First-principles data

Task: estimate the the study of adsorption in HSE06 (starting from r²SCAN's structures) result for the CoNi$_{3}$Si$_{4}$(012) surface in P2$_{1}$/m.
Answer: E$_{ads}$(H) from HSE06 -0.70 eV, E$_{ads}$(S) from HSE06 -1.21 eV and ΔΔE_ads(H − S) from HSE06 hybrid DFT 0.51 eV

Task: estimate the r2SCAN result for Pt$_{2}$NiGe in I4/mcm.
Answer: crystallographic density D$_{x}$ 15.5 g cm⁻³

Task: estimate the MACE-MPA-0 (machine-learned potential) result for Na$_{2}$TiCrSe$_{4}$ in P2/m.
Answer: G$_{VRH}$ 25.69 GPa, VRH-averaged elastic modulus E 64.62 GPa, ν$_{VRH}$ 0.258, polycrystalline P-wave velocity 4.202 km/s, isotropic aggregate V$_{S}$ 2.401 km/s and Debye characteristic temperature from elastic data 285.6 K

Q: What does r2SCAN give for CaPdO(AsO$_{4}$) in P$\bar{1}$?
A: The ⟨V$_{Bader}$⟩(Ca) is 11.9 Å^3, the ⟨V$_{Bader}$⟩(Pd) is 13.7 Å^3, the ⟨V$_{Bader}$⟩(As) is 7.8 Å^3 and the ⟨V$_{Bader}$⟩(O) is 13.5 Å^3.

Task: estimate the r2SCAN result for La6CoRuIn2 in Fm-3m.
Answer: 400–700 nm absorption cross section per volume of a sphere in water in the small-particle limit 19 μm²/μm³ and 700–1350 nm absorption cross section per volume of a sphere in water in the small-particle limit 5.9 μm²/μm³

Q: What does r2SCAN give for Y$_{3}$BiO$_{7}$ in P$\bar{1}$ (300 K)?
A: The phonon frequency below which 50% of the heat is carried is 50 cm^-1 and the phonon frequency below which 90% of the heat is carried is 157 cm^-1.

Q: What does r2SCAN give for LaTiIr$_{2}$Al in I$\bar{4}$m2?
A: The N(E$_{F}$) including spin-orbit coupling is 0.74 per eV per atom and the E$_{coh}$ with spin-orbit coupling is 5.91 eV per atom.

Q: What does r²SCAN+rVV10 give for C$_{10}$H$_{12}$N$_{2}$O$_{2}$S in P$\bar{1}$?
A: The convex hull distance ΔE$_{hull}$ is 174 meV per atom, the energy of cohesion is 4.79 eV per atom and the crystallographic density D$_{x}$ is 1.41 g cm⁻³.

Q: What does r²SCAN with HSE06 band edges give for In on Sn's site in half-Heusler HfNiSn in F-43m?
A: The E(−1/0) - E$_{VBM}$ is 0.03 eV and the E$_{CBM}$ - E(−1/0) is 0.43 eV.

Q: What does r²SCAN + spin-orbit coupling give for GeSbS in Pnna?
A: The intrinsic Seebeck coefficient along the a axis at 900 K is -604 μV/K, the S$_{b}$ (undoped, 900 K) is -570 μV/K and the intrinsic c-axis thermopower at 900 K is -696 μV/K.

Task: estimate the r2SCAN result for Sc$_{5}$HfPt$_{6}$ in Immm.
Answer: theoretical band-gap energy 0.00 eV

Task: estimate the r2SCAN result for TlCu$_{6}$O$_{8}$Cl in Fm$\bar{3}$m.
Answer: closest Cu–O contact distance 1.90 Å, closest Tl–O contact distance 2.31 Å and closest Cu–Cl contact distance 3.24 Å

Q: What does r2SCAN give for the Va$_{\mathrm{O}}$[0] defect in RbGe$_{3}$TaO$_{9}$ in P$\bar{6}$c2 (6k site at (0.4, 0.26, 0.25), O-rich conditions)?
A: The unrelaxed defect formation energy is 4.38 eV and the change in total magnetization is 0.0 Bohr magnetons.

Task: estimate the r²SCAN+U result for Li2CrF6 in P21/c.
Answer: shear modulus 32.3 GPa, Young's modulus E 81.5 GPa, ν 0.26, crystallographic density D$_{x}$ 3.25 g cm⁻³, modulus of hydrostatic compression 57.3 GPa and universal anisotropic index 0.44

Task: estimate the r²SCAN+rVV10 with HSE06 band edges result for Pnma TiSi(210) on Pmc21 AlGaN2(010) [wurtzite (10-10)] (remark: this method failed a lab check: a barrier's change between two metals on one substrate).
Answer: Schottky barrier height for electrons 1.97 eV and Schottky barrier height for holes 2.42 eV

Q: What does r2SCAN give for Hf$_{8}$C$_{5}$N$_{3}$ in R$\bar{3}$m?
A: The ⟨V$_{Bader}$⟩(Hf) is 11.0 Å^3, the ⟨V$_{Bader}$⟩(C) is 13.7 Å^3 and the ⟨V$_{Bader}$⟩(N) is 12.7 Å^3.

Task: estimate the r2SCAN result for Ga$_{2}$TiF$_{8}$ in C2/m.
Answer: closest Ga–F contact distance 1.86 Å and closest Ti–F contact distance 1.88 Å

Task: estimate the r2SCAN result for Cs$_{2}$Sn(PO$_{4}$)$_{2}$ in P$\bar{3}$.
Answer: main component V$_{zz}$ of the EFG tensor at Cs 0.43 ×10²¹ V/m², η$_{Q}$(Cs) 0.00, absolute value of the nuclear quadrupole coupling constant of cesium 0.035 MHz, highest nuclear quadrupole resonance frequency of cesium 0.008 MHz, main component V$_{zz}$ of the EFG tensor at Sn 1.69 ×10²¹ V/m² and η$_{Q}$(Sn) 0.00

Task: estimate the LDA result for zinc-blende Si$_{0.5}$Ge$_{0.5}$ (+2% equibiaxial strain in (110)).
Answer: atomic volume 21.8 Å³/atom

Task: estimate the HSE12s result for Cs$_{2}$LaScCd$_{2}$S$_{6}$ in Amm2 (superlattice period 2 + 2).
Answer: 50th-percentile optical transition energy 7.230 eV

Experiment gives MnP4 (P-1) a volume of 14.61 Å³/atom (diffraction).
Task: estimate the HSE06+D3 result for 2-manganese tetraphosphide.
Answer: atomic volume 13.7 Å³/atom

Task: estimate the r2SCAN result for yttrium monosilicate in P2$_{1}$/c (600 K).
Answer: lattice contribution to the thermal conductivity parallel to a 1.6 W/(m·K), LTC along the b-axis 1.9 W/(m·K) and LTC along the c-axis 1.9 W/(m·K)

Task: estimate the r²SCAN+rVV10 with HSE06 band edges result for P-3m1 MgI2(01-11) on P4/nmm NdOCl(001) (remark: 4f levels left out).
Answer: VBO (film − the substrate) 1.50 eV and CBO (film − the substrate) -0.297 eV

Task: estimate the r2SCAN result for Sc4SiAsS2 in P2/m.
Answer: 400–700 nm absorption cross section per volume of a sphere in water in the small-particle limit 17 μm²/μm³ and 700–1350 nm absorption cross section per volume of a sphere in water in the small-particle limit 8.3 μm²/μm³